ScSbSe [I4/mmm, tetragonal]
functional: DFT (PBEsol)
length of lattice vector a: 3.996 Å
unit cell dimension c: 16.82 Å
ρ$_{calc}$: 6.074 g/cm³
average nearest-neighbor distance ⟨d$_{NN}$⟩: 2.746 Å

stannite-type Cu$_{2}$CdSnS$_{4}$, Ca replacing Cu (CaCu), 25% Ca-doped
functional: DFT (r2SCAN)
length of lattice vector a: 5.710 Å
unit cell dimension c: 11.36 Å
doped-site bond distance d$_{avg}$, averaged over the 4 nearest neighbours: 2.678 Å
ΔV$_{atom}$/V$_{atom}$: 9.167 %

Li$_{2}$MgBr$_{4}$ [Cmmm, orthorhombic]
functional: DFT (r2SCAN)
length of lattice vector a: 7.792 Å
b: 11.02 Å
unit cell dimension c: 3.863 Å
ρ$_{calc}$: 3.580 g/cm³
average nearest-neighbor distance ⟨d$_{NN}$⟩: 2.694 Å
mean separation ⟨d⟩ between bromine and its 4 closest neighbors: 2.722 Å
lab value: a = 7.779, b = 11.043, c = 3.865 Å (318 K, neutron powder diffraction, on the paper's own axes)

Bi4O3(BO3)2 [P21/c]
functional: RPBE
remark: it relaxed far from the starting structure
length of lattice vector a: 11.561 Å
b: 6.937 Å
unit cell dimension c: 11.616 Å
angle β between lattice vectors a and c: 90.28 °

CoIr$_{3}$Ge$_{2}$ [P-6m2, hexagonal]
functional: DFT (r2SCAN)
length of lattice vector a: 4.159 Å
unit cell dimension c: 5.490 Å
ρ$_{calc}$: 15.77 g/cm³
average nearest-neighbor distance ⟨d$_{NN}$⟩: 2.481 Å
distance from germanium to the closest atom in its first coordination shell: 2.401 Å
maximum first-shell Ge–neighbour separation r$_{max}$: 2.401 Å

CuCrGeS$_{4}$ [C2/m, monoclinic]
functional: DFT (r2SCAN)
length of lattice vector a: 12.09 Å
b: 7.083 Å
unit cell dimension c: 6.976 Å

CsC$_{2}$N$_{2}$I$_{3}$ [Pmmn, orthorhombic], Si replacing N (SiN), 1 in every 8 substituted
functional: DFT (r2SCAN)
length of lattice vector a: 6.823 Å
b: 16.57 Å
unit cell dimension c: 4.755 Å
mean dopant–nearest-neighbour distance: 1.689 Å
ΔV$_{atom}$/V$_{atom}$: 2.138 %

Cu$_{2}$GeTe$_{3}$ [Imm2, orthorhombic]
functional: DFT (r2SCAN)
length of lattice vector a: 4.288 Å
b: 12.65 Å
unit cell dimension c: 5.933 Å
ρ$_{calc}$: 6.013 g/cm³
average nearest-neighbor distance ⟨d$_{NN}$⟩: 2.566 Å
distance from germanium to the closest atom in its first coordination shell: 2.615 Å
lab value: a = 4.212 Å (X-ray powder diffraction, on the paper's own axes); Cu2GeTe3 (phase not stated): density 5.92 g/cm³

Au$_{3}$Ag$_{2}$Zn [Cmmm, orthorhombic], -1% uniaxial strain parallel to [100]
functional: DFT (r2SCAN)
length of lattice vector a: 4.086 Å
b: 12.46 Å
unit cell dimension c: 7.949 Å
ρ$_{calc}$: 14.32 g/cm³
average nearest-neighbor distance ⟨d$_{NN}$⟩: 2.804 Å
distance from silver to the closest atom in its first coordination shell: 2.811 Å

ordered Cd$_{0.5}$Hg$_{0.5}$C$_{2}$N$_{2}$S$_{2}$ [I-4, tetragonal], P replacing S (PS), 12.5% P-doped
functional: DFT (r2SCAN)
length of lattice vector a: 11.64 Å
unit cell dimension c: 4.271 Å
mean dopant–nearest-neighbour distance: 1.733 Å
ΔV$_{atom}$/V$_{atom}$: 1.038 %

ordered Cd$_{0.6}$Hg$_{0.4}$Se$_{0.6}$Te$_{0.4}$ [R3m, rhombohedral], under an applied pressure of 4 GPa
functional: DFT (r2SCAN)
length of lattice vector a: 4.057 Å
unit cell dimension c: 50.36 Å
ρ$_{calc}$: 8.538 g/cm³
average nearest-neighbor distance ⟨d$_{NN}$⟩: 2.842 Å
average of the 6 shortest interatomic distances from the Hg site: 2.884 Å

B20 CrGe, under an applied pressure of 9 GPa
functional: DFT (PBEsol)
length of lattice vector a: 4.629 Å
ρ$_{calc}$: 8.346 g/cm³
average nearest-neighbor distance ⟨d$_{NN}$⟩: 2.347 Å
distance from chromium to the closest atom in its first coordination shell: 2.347 Å
maximum first-shell Cr–neighbour separation r$_{max}$: 2.840 Å
ΔV/V: -4.485 %
lab value: CrGe (FeSi type, P213) at ambient pressure: a = 4.78 Å

Pt$_{8}$AgAu [P2/m, monoclinic]
functional: DFT (r2SCAN)
length of lattice vector a: 4.821 Å
b: 2.776 Å
unit cell dimension c: 11.79 Å
ρ$_{calc}$: 19.82 g/cm³
average nearest-neighbor distance ⟨d$_{NN}$⟩: 2.776 Å
cell angle beta (conventional cell): 97.93 °

B27-TiB
functional: BEEF-vdW
length of lattice vector a: 6.108 Å
b: 3.051 Å
unit cell dimension c: 4.559 Å
lab value: a = 6.14, c = 4.57 Å (polycrystal, Debye-Scherrer X-ray powder diffraction, on the paper's own axes)

BaAg$_{2}$GeSSe$_{3}$ [Cm, monoclinic], -1.5% uniaxial strain parallel to [100]
functional: hybrid DFT (HSE06)
length of lattice vector a: 8.303 Å
b: 10.08 Å
unit cell dimension c: 6.470 Å
ρ$_{calc}$: 5.516 g/cm³
average nearest-neighbor distance ⟨d$_{NN}$⟩: 2.512 Å
distance from germanium to the closest atom in its first coordination shell: 2.213 Å

BaFeCoO$_{6}$ [P312, trigonal], under an applied pressure of 1.5 GPa
functional: DFT (PBEsol)
length of lattice vector a: 4.862 Å
unit cell dimension c: 5.680 Å
ρ$_{calc}$: 4.971 g/cm³
average nearest-neighbor distance ⟨d$_{NN}$⟩: 1.911 Å
average of the 6 shortest interatomic distances from the Co site: 1.824 Å

SrPtZn [P-6m2, hexagonal], In replacing Zn (InZn), 1 in every 8 substituted
functional: DFT (r2SCAN)
length of lattice vector a: 4.377 Å
unit cell dimension c: 4.358 Å
doped-site bond distance d$_{avg}$, averaged over the 3 nearest neighbours: 2.636 Å
ΔV$_{atom}$/V$_{atom}$: 1.860 %

MgLa2N2 [I4/mmm]
functional: DFT (r2SCAN)
length of lattice vector a: 3.765 Å
unit cell dimension c: 13.76 Å
ρ$_{calc}$: 5.622 g/cm³
average nearest-neighbor distance ⟨d$_{NN}$⟩: 2.319 Å

Ti10Sn7 [P-31m], Mo substituting for Ti (14-fold site), 1 in 20
functional: DFT (r2SCAN)
length of lattice vector a: 8.182 Å
unit cell dimension c: 5.568 Å
doped-site bond distance d$_{avg}$, averaged over the 14 nearest neighbours: 3.040 Å
ΔV$_{atom}$/V$_{atom}$: -0.579 %

orthorhombic SrCuO$_{2}$, -2% uniaxial strain parallel to [010]
functional: DFT (r2SCAN)
length of lattice vector a: 3.423 Å
b: 11.07 Å
unit cell dimension c: 5.666 Å
ρ$_{calc}$: 5.665 g/cm³
average nearest-neighbor distance ⟨d$_{NN}$⟩: 2.096 Å
distance from oxygen to the closest atom in its first coordination shell: 1.927 Å
lab value: SrCuO2 (orthorhombic zigzag-chain, Cmcm): a = 3.577, b = 16.342, c = 3.918 Å (single crystal, Cmcm setting, on the paper's own axes); unstrained SrCuO2 (Cmcm): density 5.32 g/cm³ (single crystal, X-ray density)

FePS [P2$_{1}$/c, monoclinic], Si replacing P (SiP), 6.25% Si-doped
functional: DFT (r2SCAN)
length of lattice vector a: 5.507 Å
b: 5.496 Å
unit cell dimension c: 5.548 Å
doped-site bond distance d$_{avg}$, averaged over the 4 nearest neighbours: 2.310 Å
ΔV$_{atom}$/V$_{atom}$: 0.258 %

InGa$_{3}$AsBi$_{3}$ [Pmm2, orthorhombic]
functional: DFT (r2SCAN)
length of lattice vector a: 4.429 Å
b: 4.426 Å
unit cell dimension c: 12.67 Å
ρ$_{calc}$: 6.858 g/cm³
average nearest-neighbor distance ⟨d$_{NN}$⟩: 2.688 Å
mean separation ⟨d⟩ between bismuth and its 4 closest neighbors: 2.777 Å

CaYCuSTe$_{2}$ [Cmcm, orthorhombic], Bi replacing Ca (BiCa), 1 in every 6 substituted
functional: DFT (r2SCAN)
length of lattice vector a: 4.145 Å
b: 14.03 Å
unit cell dimension c: 10.46 Å
doped-site bond distance d$_{avg}$, averaged over the 2 nearest neighbours: 2.884 Å
ΔV$_{atom}$/V$_{atom}$: 0.481 %

ordered Mg$_{0.4}$Cd$_{0.4}$Zn$_{0.2}$S [Imm2, orthorhombic]
functional: DFT (r2SCAN)
length of lattice vector a: 4.016 Å
b: 4.017 Å
unit cell dimension c: 28.55 Å
ρ$_{calc}$: 3.599 g/cm³
average nearest-neighbor distance ⟨d$_{NN}$⟩: 2.438 Å